SCAN run on tetragonal ScRh₂PtB [No. 123] finished: V/N = 13.9 Å^3/atom
r2SCAN run on monoclinic Zr₃CoAu [No. 12] finished: V/N = 19.8 Å^3/atom
r2SCAN run on tetragonal HfNi₂Al₅ [No. 139] finished: V/N = 14.3 Å^3/atom
r2SCAN run on monoclinic Sr₃Cu₄Al₂ [No. 12] finished: V/N = 22.8 Å^3/atom
r2SCAN run on rhombohedral Li₄InRh₃O₈ [No. 166] finished: V/N = 9.7 Å^3/atom
r2SCAN run on orthorhombic BeB₂C₂ [No. 59] finished: V/N = 7.8 Å^3/atom
r2SCAN+rVV10 run on monoclinic YbBrCl₂ [No. 12] finished: V/N = 29.9 Å^3/atom
PBEsol run on trigonal AgLaPt₂Al₂ [No. 164] finished: V/N = 18.9 Å^3/atom
r2SCAN run on orthorhombic LaAgSn₂ [No. 63] finished: V/N = 26.9 Å^3/atom
r2SCAN run on tetragonal Ni₉Ga₂Ge [No. 123] finished: V/N = 11.1 Å^3/atom
r2SCAN+rVV10 run on trigonal AgScSe₂ [No. 164] finished: V/N = 21.4 Å^3/atom
r2SCAN+rVV10 run on monoclinic Sn₃SbAs [No. 12] finished: V/N = 26.5 Å^3/atom
r2SCAN+rVV10 run on RbPaOBr4 [C2/m] finished: V/N = 31.1 Å^3/atom
r2SCAN+D3(BJ)-ATM run on spinel MgV2O4 [Fd-3m], +2% biaxial strain in the (001) plane (remark: not the ground state) finished: V/N = 10.5 Å^3/atom; vs measured: unstrained MgV2O4 (Fd-3m): volume = 10.66 Å³/atom (diffraction)
optB86b-vdW run on stannite-type Cu₂ZnGeSe₄ finished: V/N = 22.1 Å^3/atom; vs measured: volume = 21.73 Å³/atom (diffraction)
optB86b-vdW run on tetragonal TlInSe₂ finished: V/N = 28.0 Å^3/atom; vs measured: volume = 27.90 Å³/atom (diffraction)
r2SCAN run on tetragonal Zr₄RhSi [No. 97] finished: V/N = 19.5 Å^3/atom
r2SCAN run on monoclinic Zr₆CP₂ [No. 12] finished: V/N = 18.2 Å^3/atom
r2SCANh run on triclinic InTi₈Nb₈Sb₇O₄₈ [No. 1] finished: V/N = 12.2 Å^3/atom
HSE06+D3 run on orthorhombic CHPNF₅ [No. 62] finished: V/N = 14.5 Å^3/atom
r2SCAN run on tetragonal CaCuZnSn₂ [No. 119] finished: V/N = 22.2 Å^3/atom
r2SCAN run on orthorhombic Mo₃AlGa₂Sb₃ [No. 42], -1.6% isotropic strain within the (100) plane finished: V/N = 16.7 Å^3/atom
r2SCAN run on monoclinic Na₉GdSi₄S₁₂ [No. 5] finished: V/N = 21.5 Å^3/atom
HSE06+D3 run on triclinic Se₃S [No. 1] finished: V/N = 30.8 Å^3/atom